Task: estimate the r²SCAN result for Nb₂Fe₆B (space group I4/mmm).
Answer: Nb 4d orbital occupancy per atom 4.4, EF-referenced center of mass of the occupied Nb 4d partial DOS -2.56 eV, Fe 3d orbital occupancy per atom 6.8, EF-referenced center of mass of the occupied Fe 3d partial DOS -2.36 eV, B 2p orbital occupancy per atom 2.8 and EF-referenced center of mass of the occupied B 2p partial DOS -4.35 eV

Task: estimate the rev-vdW-DF2 result for AlB₃N₃P (space group P6̄m2).
Answer: median photon energy of the optical transitions 4.685 eV

Q: What does r²SCAN+U give for RaFeRuO₆ (space group P312)?
A: The n-type DOS effective mass is 7.4 m_0, the effective DOS Nc (T = 300 K) is 5.1e+20 per cm³, the gap to the next-higher conduction band in the same spin channel is 0.27 eV, the mh* is 1.8 m_0, the density of states effective mass of holes is 3.6 m_0 and the valence band effective density of states Nv at 300 K is 1.7e+20 per cm³.

Q: What does r²SCAN-L give for Hf2TiV6Mn3 (space group Immm) (remark: doubtful: it includes the strain energy of another functional's geometry)?
A: The formation energy from the elements is -0.07 eV per atom.

Task: estimate the r²SCAN result for SrMg₂InGa (space group I4mm).
Answer: wavelength of the dip in reflectivity 440 nm and R at the reflectance dip 39 %

Q: What does r²SCAN+U give for Mn2PaF11 (space group C2/c)?
A: The closest Mn–F contact distance is 1.72 angstrom and the closest Pa–F contact distance is 2.18 angstrom.

Task: estimate the r²SCAN result for the (110) BaCa₂Ti₂O₇ surface (space group I4/mmm).
Answer: surface formation energy 1.08 J/m2

Q: What does r²SCAN give for SrY₂Sn₂ (space group P4/mbm)?
A: The EFG Vzz (Sn) is 17.3 ×10²¹ V/m² and the tin electric field gradient (EFG) asymmetry parameter is 0.20.

Task: estimate the HSE06 result for an interstitial hydrogen atom (Hᵢ) in Ag₂BeSiS₄ (space group I4̄).
Answer: (+1/-1) level relative to the valence band maximum 1.87 eV and (+1/-1) level's depth below the conduction band minimum 1.51 eV

Q: What does rVV10 give for a freestanding sheet of NbMn₂S₆ (space group C2/m) (number of layers: 1)?
A: The energy of cleavage is 0.45 J/m2.

Q: What does HSE06 give for Lu on Hf's site next to Sc on Hf's site in monoclinic HfO2 (space group P21/c) (remark: the host may rearrange around Lu_Hf–Sc_Hf(+2); the host may rearrange around Lu_Hf–Sc_Hf(+1))?
A: The (+2/+1) level relative to the valence band maximum is 0.24 eV and the (+2/+1) level's depth below the conduction band minimum is 5.44 eV.

Task: estimate the r²SCAN with HSE06 band edges result for nickel at the niobium position (Ni_Nb) in Cu₆TaNbSe₈ (space group F4̄3m) (in the growth limit that most favours this defect).
Answer: formation energy with the Fermi level at midgap 0.82 eV

Task: estimate the r²SCAN+U+rVV10 result for AgMnSbCl₆ (space group P3̄1c).
Answer: Cl quadrupolar coupling magnitude 20.8 MHz and highest nuclear quadrupole resonance frequency of chlorine 11.2 MHz

Task: estimate the r²SCAN result for Y₂C₂S (space group C2/c).
Answer: formation energy from the elements -1.18 eV per atom

Q: What does r²SCAN give for Zr₃MoN₅ (space group P6₃/mcm) (remark: the magnetic order is undecided)?
A: The net magnetic moment μ is 0.00 μB per atom.

Q: What does r²SCAN give for MgIn2O4 (space group P4122) (at 600 K)?
A: The lattice thermal conductivity κL in the a direction is 6.6 W m-1 K-1, the κL along b is 6.6 W m-1 K-1 and the κL along c is 7.1 W m-1 K-1.

Q: What does r²SCAN give for BaIrGa (space group P6₃/mmc)?
A: The DOS(EF) (with SOC) is 0.38 per eV per atom.

Task: estimate the G0W0 with spin-orbit coupling result for Li₃W₂N₅ (space group Cmc2₁).
Answer: computed E_gap 3.09 eV

Task: estimate the r²SCAN result for TiNbV₄ (space group F4̄3m).
Answer: density 6.411 g/cm^3, average nearest-neighbor distance 2.650 angstrom, length of lattice vector a 7.094 angstrom and ⟨d⟩ from the Ti site to its 16 NNs 2.973 angstrom

Task: estimate the r²SCAN result for ordered HgTe₀.₇₅S₀.₂₅ (space group P4̄m2).
Answer: net magnetic moment μ 0.00 μB per atom

Q: What does a fit to the RPA's screening (on r²SCAN's bands) give for wurtzite-derived BeSiN₂?
A: The screening parameter μ is 1.49 Å⁻¹.

Task: estimate the PBE+D3 result for Ni31Si12 (space group P321).
Answer: local spin moment on Ni 0.00 μ_B

Task: estimate the r²SCAN result for BaTiOF₄ (space group Pbcm).
Answer: root-mean-square displacement of Ba along one axis at 298 K 0.104 angstrom, root-mean-square displacement of Ti along one axis at 298 K 0.083 angstrom, root-mean-square displacement of O along one axis at 298 K 0.101 angstrom and root-mean-square displacement of F along one axis at 298 K 0.125 angstrom

Task: estimate the r²SCAN+rVV10 result for a Cu₂ZnGeSe₄(001) [I4̄2m]/InGa₃N₄(010) [Cm] [wurtzite (11-20)] stack.
Answer: work of separation per unit area 1.12 J/m2, minimum atom–atom distance between film and substrate 1.94 angstrom and interface dipole potential step ΔV -0.46 eV

Task: estimate the r²SCAN with HSE06 band edges result for an interstitial hydrogen atom (Hᵢ) in OsSbSe (space group P2₁/c).
Answer: no-phonon line energy for hole trapping by the defect in charge state 0 1.33 eV, lattice reorganization energy λ (h⁺ capture, initial q = 0) 0.26 eV, peak photon energy emitted if hole capture by the 0 charge state is radiative 1.07 eV and PL band width W(300 K) for hole capture by the 0 state 0.32 eV

Q: What does PBEsol give for the (001) LaScO₃ surface (space group P2₁/m) (6.4 Å slab)?
A: The computed E_gap is 3.45 eV.
Experiment gives bulk LaScO3 (Pnma) a band gap of 6.0 eV (onset of optical conductivity).

Task: estimate the r²SCAN+rVV10 result for C23H13Cl2NO (space group P-1).
Answer: closest H–O contact distance 1.03 angstrom, closest C–H contact distance 1.08 angstrom, closest C–N contact distance 1.29 angstrom, closest C–O contact distance 1.33 angstrom, dNN(C–C) 1.36 angstrom and closest C–Cl contact distance 1.73 angstrom

Task: estimate the HSE06 result for chlorine at the oxygen position (Cl_O) in YVO₄ (space group I4₁/amd) (remark: further charges may be stable).
Answer: PL band width W(300 K) for hole capture by the 0 state 0.73 eV

Task: estimate the MACE-MPA-0 (machine-learned potential) result for Cd3PbTe4 (space group Pm-3m).
Answer: vL (polycrystal) 3.015 km s⁻¹, polycrystalline shear wave velocity 1.602 km s⁻¹ and elastic-constant Debye temperature TD 170.3 K

Q: What does r²SCAN give for calcium at the cobalt position (Ca_Co) in C15 TiCo₂ (substituted fraction x = 1/16)?
A: The substitution energy is 4.11 eV.

Q: What does r²SCAN with spin–orbit coupling give for beta-Mg₂P₂O₇ (space group C2/m)?
A: The hole-band spin splitting is 0.00 meV, the valence-band spin-splitting strength αv is 0.00 eV Å, the conduction-band spin splitting is 0.00 meV and the spin-splitting coefficient αCB is 0.00 eV Å.

Task: estimate the r²SCAN result for BaLaGaO₄ (space group P2₁2₁2₁).
Answer: dν/dP of the highest-wavenumber mode 6.2 cm-1/GPa, Grüneisen parameter of the highest-frequency mode 0.94, minimum mode Grüneisen parameter γ_min (ω ≥ 50 cm-1) 0.36 and elastic bulk modulus 106 GPa